Q: What does r2SCAN+rVV10 give for rhombohedral ordered In₀.₇₅Ga₀.₂₅S (R3m, no. 160)?
A: The cell volume per atom is 25 Å^3/atom.

Task: estimate the DFT (r2SCAN) result for monoclinic Al₂Cr₃O₁₂ (aluminum chromate) (P2₁/c, no. 14).
Answer: cell volume per atom 13 Å^3/atom

Q: What does DFT (r2SCAN) give for hexagonal NbS (niobium monosulfide) (P6̄m2, no. 187) (face: (0 0 1)) (remark: with most of the surface rearranged)?
A: The Wulff-averaged surface energy is 1.07 J/m^2, the relative area of the most exposed facet family in the Wulff construction is 64 %, the flatness of the equilibrium crystal habit is 1, the elongation ratio of the Wulff shape is 1.11, the Wulff crystal sphericity is 0.96 and the energy of formation for a particle 5 nanometres in size is -0.938 eV per atom.

Task: estimate the EAM (force field) result for tetragonal TaAu₅ (P4/mmm, no. 123) (remark: doubtful: it relaxed to a cell whose proportions differ from the given one's by over 8%).
Answer: lowest optical phonon frequency at Γ (imaginary shown as negative) 31.99 cm⁻¹

Task: estimate the hybrid DFT (HSE06) result for RbNiO6I (P312) (at 3 GPa).
Answer: cell volume per atom 14 Å^3/atom

Task: estimate the PET-MAD-S 1.6 (machine-learned potential) result for rhombohedral ordered InAs₀.₄P₀.₆ (R3m, no. 160).
Answer: lowest optical phonon frequency at Γ (imaginary shown as negative) 34.37 cm⁻¹

Task: estimate the r2SCAN+rVV10 result for rhombohedral RbGdS₂ (R3̄m, no. 166) (T = 300 K).
Answer: frequency ω at which the normalized cumulative κL reaches 50% 56 cm⁻¹ and frequency ω at which the normalized cumulative κL reaches 90% 104 cm⁻¹

Task: estimate the DFT (r2SCAN) result for cubic Ba₂ScAsO₆ (Fm3̄m, no. 225).
Answer: highest lattice vibrational frequency 716 cm⁻¹, average phonon wavenumber 325 cm⁻¹, Debye characteristic temperature from the first moment of the phonon spectrum 624 K, largest phonon DOS gap 93 cm⁻¹, energy of zero-point lattice vibrations 60.5 meV atom⁻¹ and constant-volume specific heat capacity at 298 K 0.406 J g⁻¹ K⁻¹

When YGe2 (phase not stated) is measured, the band gap is 0 eV (a metal, no gap).
Q: What does DFT (r2SCAN) give for orthorhombic YGe₂ (Cmmm, no. 65)?
A: The calculated band gap is 0.0 eV.

Task: estimate the G0W0 from r2SCAN result for cubic Cd₄As₂Br₃ (Pa3̄, no. 205) (r2SCAN+rVV10 optimized structure).
Answer: calculated Eg^dir 2.13 eV

Q: What does r2SCAN with HSE06 band edges give for an O atom occupying a P lattice site (O_P) in triclinic BaSi₇P₁₀ (P1, no. 1) (site at 0.54 0.17 0.91, multiplicity 1, Wyckoff letter a)?
A: The transition level ε(+/0) measured from the VBM is 1.35 eV and the transition level ε(+/0) measured down from the CBM is 0.03 eV.

In experiments on unstrained CaF2 (Fm-3m), the volume is 13.59 Å³/atom (298 K, diffraction).
Q: What does PET-OMat-S (machine-learned potential) give for cubic CaF₂ (calcium fluoride) (Fm3̄m, no. 225) (biaxial ε∥ = +3%, (110) plane)?
A: The cell volume per atom is 14 Å^3/atom.